ordered Ga0.5Al0.5As0.5P0.5 (R3m, rhombohedral); r2SCAN; B0: 81 GPa
Sc2IrPt (P4/mmm, tetragonal); r2SCAN; B0: 165 GPa
W5Si3-type Cr5Si3; r2SCAN; B0: 140 GPa
cinnabar mercury(II) telluride; r²SCAN+rVV10; B0: 27 GPa; vs observed: HgTe (F-43m): bulk modulus 42.3 GPa
Y6NiGa2 (P-62m, hexagonal); r2SCAN; B0: 58 GPa
Ba5Ga6 (P-6m2, hexagonal), at the lattice parameters of Ba5Al6; PBEsol; B0: 24 GPa
Cs3Mn2Br7 (I4/mmm); r²SCAN+rVV10; B0: 23 GPa
AlB2O4(OH) (P21/c, monoclinic); r2SCAN; B0: 187 GPa
Ca2MnO3 (P-3m1); PET-OMat-S (machine-learned potential); B0: 113 GPa
LaZnGa2Al (I-4m2); r2SCAN; B0: 79 GPa
ordered MgSiAs0.5P1.5 (C2, monoclinic); r2SCAN; B0: 76 GPa
Cs2SrPb2Se2S2 (C2/m, monoclinic); PBEsol; B0: 19 GPa
C2H5O3Re (P21/c, monoclinic); r²SCAN+rVV10; B0: 14 GPa
rocksalt hafnium(IV) carbide; revTPSS; B0: 249 GPa; vs observed: bulk modulus 243 GPa (rock salt, single crystal, from measured single-crystal elastic constants)
Ni3Zn2Ga2 (R-3m); r2SCAN; B0: 144 GPa
Sr2MgSe3 (P-3m1, trigonal); PBEsol; B0: 51 GPa
CrPTe (P213, cubic); r2SCAN; B0: 84 GPa
MgZr4Pd5 (P4/mmm, tetragonal); r2SCAN; B0: 124 GPa
RbCuPdSe5 (P21/m, monoclinic); r2SCAN; B0: 26 GPa
C10H12ClN3O (P-1, triclinic); r²SCAN+rVV10; B0: 15 GPa
thorium monotelluride (ThTe) (Pm-3m, cubic); r²SCAN+rVV10; B0: 91 GPa; vs observed: bulk modulus 102 GPa (high-pressure X-ray diffraction)
nickel(II) stannate (NiSnO3) (R-3, rhombohedral); r²SCAN+U; B0: 183 GPa
ZrICl (P1, triclinic), P1 atomic arrangement; PET-MAD-S 1.6+D3(BJ) (machine-learned potential); B0: 25 GPa
TmRu3B2 (P6/mmm, hexagonal); r2SCAN; B0: 242 GPa